We ran r2SCAN on MgReN<sub>3</sub> in Cc and found that its density is 4.87 g/cm³ and its cohesive energy is 5.07 eV/atom.
When Ba<sub>2</sub>PdPtIn<sub>4</sub> in Amm2 is calculated with r2SCAN, the mean Bader charge (Ba) is 1.23 e, the mean Bader charge (Pd) is -1.00 e, the mean Bader charge (Pt) is -1.39 e and the mean Bader charge (In) is -0.02 e.
When Ga<sub>2</sub>PoS<sub>4</sub> in I4/m is calculated with r2SCAN, the volume is 24.9 Å³ per atom.
We ran r2SCAN on CaIrF<sub>6</sub>·2H<sub>2</sub>O in P2<sub>1</sub>/c and found that its energy above hull is 95 meV/atom, its cohesive energy is 4.09 eV/atom, its density is 4.24 g/cm³, its formation energy with spin-orbit coupling is -1.994 eV/atom and its cohesive energy with spin-orbit coupling is 4.05 eV/atom.
We ran r2SCAN on a neutral Al vacancy (site 1 of 2) in GaAl3N4 in P-4m2 (32-atom cell) and found that its net spin moment of the cell is 1 μB and its largest spin moment on one atom is 0.197 μB.
We ran r2SCAN on ordered Sc<sub>3</sub>In<sub>0.5</sub>Ga<sub>0.5</sub> in P4/mmm and found that its resistivity times mean free path along worst axis is 25.2 ×10⁻¹⁶ Ω m² and its spin polarisation of current is 33 %.
We ran r2SCAN on a (0 0 1)-oriented surface of SrLaRh<sub>2</sub>O<sub>6</sub> in Pmn2<sub>1</sub> and found that its surface energy is 1.41 J/m².
When the (100) surface of Ge2TeSe in Pm (ending in Te over Ge) is calculated with r2SCAN+rVV10, the work function is 4.79 eV.
We ran AMSET, without screening, in r2SCAN with spin-orbit coupling on Sc2SeS2 in Immm (temperature: 600, carriers: electrons, doping: 19) and found that its mobility of electrons at 600 K by AMSET is 14 cm²/(V s), its Seebeck coefficient with 10¹⁹ electrons per cm³ at 600 K by AMSET is -385 μV/K and its peak power factor with electrons at 600 K by AMSET is 15.3 μW/(cm K²).
When NiCu<sub>2</sub>Zn<sub>6</sub> in P-3m1 is calculated with r2SCAN, the shear modulus is 41.9 GPa, the Young's modulus is 113 GPa, the Poisson ratio is 0.35, the density is 8.37 g/cm³, the hydrostatic bulk modulus is 125 GPa and the universal anisotropy index is 8.6.
We ran r2SCAN on BaSc2Sn2O in P4/mmm and found that its resistivity times mean free path along worst axis is 51.2 ×10⁻¹⁶ Ω m².
We ran r2SCAN on Y<sub>2</sub>Se<sub>2</sub>S in Cmcm and found that its energy of formation is -2.26 eV per atom.
When the (041) surface of CaNiIn2 in Cmcm (no spin) is calculated with r2SCAN+rVV10, the work function is 3.57 eV.
When Zr3Al2N in P4132 is calculated with r2SCAN (remark: the magnetic order is undecided), the largest atomic moment is 0.07 μB, the magnetisation is 0.06 T and the size of the spin polarisation at Fermi level is 30 %.
Measurements on LiYF4 (I41/a) find a thermal conductivity of 5.3 W/(m K) (in the basal plane, 300 K) and a thermal conductivity of 7.2 W/(m K) (along c, 300 K). When YLF (lithium yttrium tetrafluoride) (evaluated at temperature T = 300 K) is calculated with r2SCAN, the lattice thermal conductivity (a) is 5.2 W/(m K), the lattice thermal conductivity (b) is 5.2 W/(m K) and the lattice thermal conductivity (c) is 6.8 W/(m K).
We ran r2SCAN on Ta<sub>2</sub>Ni<sub>7</sub> in C2/m and found that its states at Fermi level with spin-orbit coupling is 0.61 per eV per atom and its cohesive energy with spin-orbit coupling is 5.51 eV/atom.